First-principles data

FeSi-type RuSi (P213) (at 600 K) was studied in r2SCAN, where its median mean free path (MFP) of heat-conducting phonons equals 27 nm, its median v_g of heat-carrying phonons equals 3.5 km/s and its median relaxation time τ of the heat carriers equals 6.9 ps.
As measured, LaRh2 (Fd-3m) has a volume of 18.49 Å³/atom (diffraction). cubic Laves phase LaRh2 was studied in AM05, where its V/N equals 18.1 Å^3/atom.
Within r2SCAN with HSE06 band edges, F on O's site in BaSr4Au2O8 (I4/mmm) (in the growth that favours it most) is found to have a formation energy with the Fermi level at midgap of 1.36 eV.
MnFe6Sc4GaO18 (P21/c) was studied in r2SCAN+U+rVV10, where its shear elastic modulus equals 75 GPa and its E equals 199 GPa.
Na4HgPt3O8 (C2/m) was studied in r2SCAN, where its average partial charge on sodium by Bader partitioning equals 0.88 e, its average partial charge on mercury by Bader partitioning equals 0.87 e, its average partial charge on platinum by Bader partitioning equals 1.29 e and its average partial charge on oxygen by Bader partitioning equals -1.03 e.
Ca3In2O6 (I4/mmm) was studied in r2SCAN, where its formation energy equals -2.40 eV atom⁻¹.
Within r2SCAN, SrNiPdSi2 (I-4m2) is found to have a reflectance at a wavelength of 450 nm of 39 %, a reflectance at a wavelength of 550 nm of 41 %, a reflectance at a wavelength of 633 nm of 47 % and a reflectance at a wavelength of 650 nm of 50 %.
C6H16O4P2 (P-1) (under an applied pressure of 4 GPa) was studied in optPBE-vdW, where its electron effective mass m* equals 1.01 m0.
Within r2SCAN, Ti4TaIn3 (I4/mmm) is found to have a DOS at E_F with SOC of 0.43 per eV per atom.
Within r2SCAN+U, CaFeSn(PO4)3 (R3c) (calculated at 300 K) is found to have a frequency ω at which the normalized cumulative κ_L reaches 50% of 59 cm^-1.
A C–vacancy defect pair (C_Si–V_O) in α-quartz silicon(IV) oxide was studied in HSE06 (remark: C_Si–v_O(0) may not be converged; C_Si–v_O(0) has rearranged away from the named sites), where its metastable (+/0) thermodynamic transition level above the valence band edge equals 3.28 eV and its metastable (+/0) thermodynamic transition level below the conduction band edge equals 4.50 eV.
Within r2SCAN+rVV10, Sr2Y4Sb3N2 (I4/mmm) is found to have a V/N of 25.9 Å^3/atom.
C7H11ClN2OS (C2) was studied in r2SCAN+rVV10, where its average partial charge on carbon by Bader partitioning equals 0.38 e, its average partial charge on hydrogen by Bader partitioning equals 0.15 e, its average partial charge on oxygen by Bader partitioning equals -1.18 e, its average partial charge on nitrogen by Bader partitioning equals -1.32 e, its average partial charge on sulfur by Bader partitioning equals 0.33 e and its average partial charge on chlorine by Bader partitioning equals -0.78 e.
Electron carriers in high-pressure clinoenstatite (magnesium metasilicate) was studied in r2SCAN + SOC, where its absolute Seebeck coefficient S(T = 900 K) at doping level N = 1e+18 cm⁻³ equals -527 uV/K, its absolute Seebeck coefficient S(T = 900 K) at doping level N = 1e+19 cm⁻³ equals -330 uV/K and its absolute Seebeck coefficient S(T = 900 K) at doping level N = 1e+20 cm⁻³ equals -150 uV/K.
Within r2SCAN+rVV10, BaSr2S3 (Immm) is found to have a shear elastic modulus of 31.9 GPa, an E of 79.2 GPa, a Poisson's ratio ν of 0.24, a ρ_calc of 3.89 g/cm^3, a bulk modulus of elasticity of 51.2 GPa and an A_U of 0.69.
PbCd2SnSe4 (Pmmm) was studied in SevenNet-l3i5 (machine-learned potential), where its Voigt–Reuss–Hill shear modulus equals 23.18 GPa, its Hill-averaged Young's modulus equals 60.69 GPa, its Hill-averaged Poisson ratio equals 0.309, its polycrystalline P-wave velocity equals 3.497 km/s, its isotropic aggregate V_S equals 1.839 km/s and its θ_D from the mean sound velocity equals 206.0 K.
Within r2SCAN, BaVO3Cl (Pnma) is found to have a shortest V–O distance of 1.61 angstrom, a shortest Ba–O distance of 2.86 angstrom and a shortest Ba–Cl distance of 3.08 angstrom.
Zr3Ni8Ga (R3m) was studied in r2SCAN, where its average partial charge on zirconium by Bader partitioning equals 1.53 e, its average partial charge on nickel by Bader partitioning equals -0.57 e and its average partial charge on gallium by Bader partitioning equals -0.03 e.
AgNiTe2 (R-3m) was studied in r2SCAN, where its formation energy equals -0.09 eV atom⁻¹.
Na2BO2(OH) (Pnma) was studied in r2SCAN, where its static ε_r equals 6.2.
Within r2SCAN, a (110)-oriented surface of RuSi2 (Cmce) (remark: on (110), C next to Si, H to Ru and Si) is found to have a ΔE‡_diss from CH4(g) (r²SCAN) of 1.239 eV and a CH4 dissociation TS energy (r2SCAN) of 1.24 eV.
Within BEEF-vdW, a neutral Ca interstitial in Ca5InGa2 (Fmmm) (32 atoms/cell) is found to have a density of states within about 0.4 eV of the Fermi energy of 0.752 states/eV per atom.
Within r2SCAN, Ag2SbPS4 (Cm) is found to have an energy above the hull (EAH) of 71 meV per atom, a cohesion energy of 3.13 eV atom⁻¹, a ρ_calc of 4.43 g/cm^3 and a DFT+SOC formation energy of -0.190 eV atom⁻¹.
Within r2SCAN+rVV10 with HSE06 band edges, substitutional N on the Se site in Ag2CdSnSe3S (Cm) (Wyckoff position 4b at (0.12, 0.24, 0.74), most favourable chemical potential limit for the defect) (remark: further charges may be stable) is found to have a defect formation energy ΔH_D,q (q = +1, E_F = E_V) of 4.33 eV and a defect formation energy ΔH_D,q (q = -1, E_F = E_V) of 4.11 eV.